Calculated properties

Formula, Case, measured, Functional, Remark, Result
alpha-FeC₂O₄·2H₂O, -, volume 9.96 Å³/atom (diffraction), r2SCAN, -, volume 9.7 Å³/atom
"a-Zn–Sn–O (20 at.% Zn, 20 at.% Sn and 60 at.% O)", "titanium incorporated on the tin site (Ti_Sn), site-to-site average", -, HSE06, this method missed its lab check; a learned potential made the glass; only 2 of 6 sites gave a value, vertical level above valence band (charge -1 to 0) 2.53 eV; vertical level below conduction band (charge -1 to 0) -0.06 eV